Gadolinium
First ionization energy: 6.15 eV

Ytterbium
First ionization energy: 6.25 eV

Praseodymium
First ionization energy: 5.47 eV

Tin
First ionization energy: 7.34 eV

Cesium
First ionization energy: 3.89 eV

Cobalt
First ionization energy: 7.88 eV